[r2SCAN+rVV10] anti-K2NiF4-type Bi2Ba4O(001): E_vac − E_VBM = 3.1 eV
[r²SCAN] orthorhombic Rh3Mg2Si [Cmmm]: elastic modulus c11 = 290 GPa, elastic modulus c12 = 115 GPa, elastic modulus c13 = 97.6 GPa, elastic modulus c22 = 295 GPa, elastic modulus c23 = 97.4 GPa, elastic modulus c33 = 253 GPa
[r2SCAN shifted to the HSE06 gap] monoclinic GdNaGe2O6 [C2/c]: refractive index n (λ → ∞) = 1.73, electronic part of the relative permittivity (ε_el) = 3.00, n(589 nm) = 1.75, double refraction at long wavelengths = 0.025, double refraction for 589 nm light = 0.026, constringence = 49
[r²SCAN] Sr2CuSF3 [P4/nmm]: average volume per atom = 17 Å³/atom
[r2SCAN+rVV10] C12H16N2O6S2 [P21/c]: magnitude of the S quadrupole coupling constant = 2.43 MHz, highest-frequency S NQR line = 1.36 MHz
[r2SCAN+U] NaMnGe2O6 [C2/c]: Curie temperature = 28 K, mean-field ordering temperature = 40 K, Weiss temperature = 40 K, magnon energy bandwidth = 8.7 meV, magnon stiffness = 20 meV Å², A_ex = 0.27 pJ/m
[r²SCAN] tetragonal Sn2ZnGd [P4/nmm], 155Gd Mössbauer parameters: Gd Mössbauer isomer shift with respect to a source in SmPd3 = 0.61 mm/s, eQV_zz(Gd) = 0.75 mm/s, V_zz(Gd) = 1.71 ×10²¹ V/m², asymmetry parameter of the electric field gradient at Gd = 0.01
[r²SCAN] orthorhombic Yb5Ge4 [Pnma]: average volume per atom = 24 Å³/atom; vs lab value: volume 23.88 Å³/atom (diffraction)